Calculations on K₂AgSb (No. 160) with r2SCAN+rVV10 yield a volume per atom of 30.6 Å³ per atom. When K2AgSb (C2221) is measured, the volume is 33.97 Å³/atom (diffraction).
With DFT-PBE, we obtain for SrCu₂ (No. 191) a volume per atom of 22.6 Å³ per atom.